According to r2SCAN+rVV10, triclinic Sr(OH)Cl·4H2O (space group P-1, No. 2) has a stiffness coefficient c45 of -0.5 GPa, a stiffness coefficient c46 of -1.0 GPa and a stiffness coefficient c56 of -0.5 GPa.
According to DFT-LDA, rock-salt LaTe (space group Fm-3m, No. 225) has an incompressibility of 66 GPa. Experiment gives LaTe (Fm-3m) a bulk modulus of 60.6 GPa.
At the HSE06 hybrid DFT level, epsilon-Cu3Sn (space group Pmmn, No. 59) shows a density of states N(E) averaged over approximately E_F ± 0.2 eV of 0.206 states/eV per atom.
At the r2SCAN+rVV10 level, monoclinic CrTi4Te8 (space group C2/m, No. 12) shows a net magnetic moment μ of 0.46 μB per atom.
At the r2SCAN+D3(BJ)+SOC level, cubic PtN2 (space group Pa-3, No. 205) (ε_biax = +1.6% in the (001) plane, all other strains zero) shows a conduction-band effective mass of 0.39 m_e.
According to DFT-LDA, rhombohedral PbSc2RuO6 (space group R3, No. 146) ((0001) biaxial strain, ε = +2%) has a calculated electronic band gap of 0.00 eV.
At the r2SCAN meta-GGA level, orthorhombic ZnGeN2 (space group Pna21) (+2.25% uniaxial strain along [100]) shows a conduction-band effective mass of 0.19 m_e.
According to r2SCAN meta-GGA, tetragonal FeRh4Ir4 (space group I4/mmm, No. 139) has an incompressibility of 304 GPa.
According to r2SCAN with HSE06 band edges, the Zr_Sc defect in rhombohedral ScWN3 (space group R3c, No. 161) (remark: further charges may be stable) has a (+1/0) donor level above the valence band of 2.44 eV and a (+1/0) donor level below the conduction band of 0.00 eV.
At the r2SCAN+rVV10 level, monoclinic Cs6AlSb3 (space group P2_1/m, No. 11) (at a temperature of 300 K) shows a phonon frequency at 50% of cumulative κ_lat (grain size 100 nm) of 22 cm⁻¹ and a phonon frequency at 90% of cumulative κ_lat (grain size 100 nm) of 63 cm⁻¹.
According to r2SCAN meta-GGA, KNaYF5 (space group C2/c) has an E_above_hull of 92 meV atom⁻¹, a crystal binding energy relative to isolated atoms of 4.97 eV per atom and a ρ of 2.78 g cm⁻³.
At the rVV10 level, Bi4As2S3 (space group P-3m1) shows a calculated electronic band gap of 0.41 eV.
At the r2SCAN+rVV10 level, monoclinic Cs2UO2(NO3)4 (space group P2_1/c, No. 14) shows a shear modulus G of 11 GPa and a Young's modulus of 28 GPa.
According to r2SCAN+rVV10, monoclinic NpSnBr5 (space group P2_1/m, No. 11) has a m_h* (∥ b) of 3.0 m_e.
At the r2SCAN meta-GGA level, triclinic Co2Mn4O11 (space group P-1, No. 2) shows an E_form of -1.78 eV per atom.
At the r2SCAN meta-GGA level, monoclinic ordered Ba0.2Sr0.5Ca0.3 (space group C2/m, No. 12) shows a crystal binding energy relative to isolated atoms of 1.89 eV per atom and a ρ of 2.50 g cm⁻³.
According to r2SCAN meta-GGA, tetragonal Rh3ZnIn2 (space group P4/mmm, No. 123) has a shortest Rh–Zn bond length of 2.64 Å and a shortest Rh–In bond length of 2.73 Å.
At the r2SCAN+SOC level, holes in monoclinic Ba3SnP3 (space group P2_1/c, No. 14) (remark: The undoped crystal's own electrons and holes change the coefficient by 10 μV/K or more up to 10¹⁸ per cm³ at 900 K, and the second set's often at heavier doping and lower temperature too. Those values hang on the gap, and on giving electrons and holes the same relaxation time. r2SCAN usually makes a gap too narrow. HSE06 gives these bands a gap of 1.37 eV) shows a Seebeck coefficient α for a doping density of 1e+18/cm³ at 300 K of 502 μV/K, a Seebeck coefficient α for a doping density of 1e+19/cm³ at 300 K of 306 μV/K and a Seebeck coefficient α for a doping density of 1e+20/cm³ at 300 K of 134 μV/K.
According to r2SCAN meta-GGA, rhombohedral Ta2GaC (space group R-3m, No. 166) has a shear modulus G of 66.3 GPa, a Young's modulus of 179 GPa, a Poisson's ratio of 0.35, a ρ of 12.8 g cm⁻³, an incompressibility K of 195 GPa and a universal anisotropy index (5G_V/G_R + K_V/K_R − 6) of 1.4. As measured, Ta2GaC (P63/mmc) has a density of 13.05 g/cm³ (theoretical density from lattice parameters).
At the r2SCAN meta-GGA level, the hexagonal CaZnOS (10-10) surface (space group P6_3mc, No. 186) (top layer half a layer of Zn2O2, then CaS, from the bulk band edges) shows a surface ionization energy of 5.51 eV.
According to r2SCAN meta-GGA, CuIrSiS4 (space group Imma) has a m_h* (∥ b) of 0.71 m_e, an a-axis hole effective mass of 1.8 m_e and a m_h* along c of 1.9 m_e.
According to r2SCAN meta-GGA, hexagonal BaTl2 (space group P6_3/mmc, No. 194) has an absorption cross section per unit volume of a small sphere in water from 400 to 700 nm of 19 μm²/μm³ and an absorption cross section per unit volume of a small sphere in water from 700 to 1350 nm of 2.9 μm²/μm³.
At the r2SCAN meta-GGA level, tetragonal AgAl3As2Se2 (space group P-4m2, No. 115) shows a ρ of 4.331 g cm⁻³, an average nearest-neighbour interatomic distance of 2.464 Å, a unit cell dimension a of 3.991 Å, a length of lattice vector c of 11.95 Å and an average of the 4 shortest interatomic distances from the Al site of 2.443 Å.
At the r2SCAN+rVV10 level, monoclinic Cs3LaBi2Te6 (space group C2/m, No. 12) shows an abs(C_Q) for Bi of 36.3 MHz and a highest-frequency Bi NQR line of 6.05 MHz.
According to r2SCAN meta-GGA, CeSi2 (space group I41/amd) has a cell volume per atom of 20.3 A^3/atom.
At the at 0 K, r2SCAN level, orthorhombic CdAsP (space group I2_12_12_1, No. 24) shows a largest component of the clamped Pockels tensor of 0.56 pm/V, a n³r^S/ε in the optimum orientation (ε ∥ applied field) of 1.19 pm/V and a maximum n³r (clamped) of 20.3 pm/V.
At the r2SCAN+rVV10 level, rhombohedral ordered Hg0.5Cd0.5S (space group R-3m, No. 166) shows an average Bader charge of Hg of 0.46 e, an average Bader charge of Cd of 1.03 e and an average Bader charge of S of -0.75 e.
According to r2SCAN meta-GGA, Sr3Al4Sn2 (space group P-62m) has an imaginary part of the interband dielectric function at 0.5 eV of 32, an imaginary part of the interband dielectric function at 0.75 eV of 28, an imaginary part of the interband dielectric function at 1 eV of 43, an imaginary part of the interband dielectric function at 1.25 eV of 37, an imaginary part of the interband dielectric function at 1.5 eV of 24 and an imaginary part of the interband dielectric function at 2 eV of 28.
According to r2SCAN meta-GGA, Ti6PdGe (space group Pm-3) has a calculated electronic band gap of 0.00 eV.
At the r2SCAN meta-GGA level, ilmenite TiNiO3 (space group R-3, No. 148) (remark: not the ground state; without LO-TO splitting) shows a maximum zone-center phonon frequency (no LO-TO splitting) of 696 cm⁻¹. As measured, TiNiO3 (R-3) has a highest zone-centre phonon of 705 cm⁻¹ (powder, Raman spectroscopy).
According to r2SCAN meta-GGA, LaSc2O4 (space group Fd-3m) has an incompressibility of 147 GPa.
According to r2SCAN+rVV10, 2H-MoSe2 (at a temperature of 300 K) has a cubic anharmonic force as a percentage of the harmonic force at classical thermal displacements of 12, a percent of heat-carrying phonon scattering due to four-phonon processes of 3 and a Wigner coherence term as a percentage of total κ_L of 0.00.